DFT results

Within GGA-PBEsol, Sc2SnO5 [Cmc21] (remark: without LO-TO splitting) is found to have an ω_max(Γ) of 675 1/cm.
Within HSE06+D3(BJ), Ta2Se [P4/nmm] (+0.8% uniaxial strain along [100]) (remark: without LO-TO splitting) is found to have an ω_max(Γ) of 233 1/cm.
InV4C2As [P-6m2, #187] was studied in PET-OMAD-S (machine-learned potential) (remark: without LO-TO splitting), where its ω_max(Γ) equals 683 1/cm.
VRb2Br4I2 [C2/m, #12] was studied in r²SCAN (remark: without LO-TO splitting), where its ω_max(Γ) equals 255 1/cm.
Within PET-OMAD-S (machine-learned potential), SrNa2GeBr6 [R3, #146] (remark: without LO-TO splitting) is found to have an ω_max(Γ) of 164 1/cm.
Within MACE-MPA-0 (machine-learned potential), Au3Pt2 [R-3m, #166] (+2% (0001) biaxial strain) (remark: without LO-TO splitting) is found to have an ω_max(Γ) of 143 1/cm.
BeTe [P4_2/mnm, #136] was studied in r²SCAN (remark: without LO-TO splitting), where its ω_max(Γ) equals 504 1/cm. In experiments on BeTe (F-43m), the highest zone-centre phonon is 461 cm⁻¹ (film, Raman scattering).
Within r²SCAN+rVV10, Y4Te3S4 [C2/m, #12] (remark: without LO-TO splitting) is found to have an ω_max(Γ) of 327 1/cm.
Ir3ZrB4 [P6_3/m, #176] was studied in r²SCAN (remark: without LO-TO splitting), where its ω_max(Γ) equals 839 1/cm.
FeCaSrBaO5 [Imm2, #44] (external pressure of 8 GPa) was studied in GGA-PBEsol (remark: without LO-TO splitting), where its ω_max(Γ) equals 684 1/cm.
Within MACE-MPA-0 (machine-learned potential), NiSiO3 [R-3] (on the lattice of NiGeO3) (remark: without LO-TO splitting) is found to have an ω_max(Γ) of 688 1/cm.
GaSbSeTe2 [C2/m] (on the lattice of ScSbSeTe2) was studied in r²SCAN+D3(BJ) (remark: without LO-TO splitting), where its ω_max(Γ) equals 193 1/cm.
Ti3Bi2O9 [P2_1/m, #11] was studied in r²SCANh (remark: without LO-TO splitting), where its ω_max(Γ) equals 808 1/cm.
Ag4Cu4Ru [I4/mmm, #139] was studied in GGA-PBEsol (remark: without LO-TO splitting), where its ω_max(Γ) equals 219 1/cm.
Within HSEsol, ZnMg3Te4 [I-42m, #121] (remark: without LO-TO splitting) is found to have an ω_max(Γ) of 277 1/cm.
Pt8Ir [I4/mmm, #139] was studied in SevenNet-0 (machine-learned potential) (remark: without LO-TO splitting), where its ω_max(Γ) equals 146 1/cm.
Within r²SCAN, Ag2Zr(BO3)2 [C2/m] (remark: has imaginary modes; without LO-TO splitting) is found to have an ω_max(Γ) of 1274 1/cm.
Na2H2Te [C2/c, #15] was studied in GGA-PBEsol (remark: without LO-TO splitting), where its ω_max(Γ) equals 3970 1/cm.
Within PET-OMat-S (machine-learned potential), InAuTe4 [C2/m, #12] (+3% (001) biaxial strain) (remark: doubtful: the cell's symmetry or starting geometry may have kept it from a lower structure; without LO-TO splitting) is found to have an ω_max(Γ) of 126 1/cm.
IrTi3Nb2 [R-3m, #166] (lattice parameters set to Zr2Ti3Ir values) was studied in SevenNet-0 (machine-learned potential) (remark: without LO-TO splitting), where its ω_max(Γ) equals 252 1/cm.
Within r²SCAN, Sn3Ca2O8 [C2/m, #12] (uniaxial strain ∥ [010]: +2%) (remark: without LO-TO splitting) is found to have an ω_max(Γ) of 622 1/cm.
Within r²SCAN, BeCd2S3 [P-3m1] (remark: without LO-TO splitting) is found to have an ω_max(Γ) of 392 1/cm.
Within B3LYP, TiO2 [C2/m, #12] (remark: without LO-TO splitting) is found to have an ω_max(Γ) of 817 1/cm. In experiments on TiO2 (rutile, P42/mnm), the highest zone-centre phonon is 826 cm⁻¹ (Raman).
Within GGA-PBEsol, Al3YN4 [Pmm2, #25] (remark: without LO-TO splitting) is found to have an ω_max(Γ) of 751 1/cm.
Within r²SCAN, Gd2SCl4 [C2/c] (remark: without LO-TO splitting) is found to have an ω_max(Γ) of 305 1/cm.
Ni3Co3PtMn [Amm2, #38] was studied in PET-OMat-S (machine-learned potential) (remark: without LO-TO splitting), where its ω_max(Γ) equals 259 1/cm.
Within r²SCAN, AlPO4 [P2_1, #4] (biaxially strained by +2.4% in the (001) plane, cell otherwise fixed) (remark: without LO-TO splitting) is found to have an ω_max(Γ) of 1265 1/cm.
MoTi3Zr2C6 [P4/mmm, #123] was studied in GGA-PBEsol (remark: without LO-TO splitting), where its ω_max(Γ) equals 679 1/cm.
AuSiAs [C2, #5] was studied in r²SCAN (remark: without LO-TO splitting), where its ω_max(Γ) equals 433 1/cm.
Within PET-OMat-S (machine-learned potential), SnInAs [I4mm, #107] (remark: without LO-TO splitting) is found to have an ω_max(Γ) of 122 1/cm.
Te [P3_121, #152] (under +1.5% shear between [0001] and [1-100]) was studied in HSE (remark: without LO-TO splitting), where its ω_max(Γ) equals 158 1/cm. Experimentally, unstrained Te (P3121) has a highest zone-centre phonon of 141.2 cm⁻¹ (powder, Raman).
Bi2TaAsO8 [P2/c] was studied in SevenNet-l3i5+D3(BJ) (machine-learned potential) (remark: without LO-TO splitting), where its ω_max(Γ) equals 865 1/cm.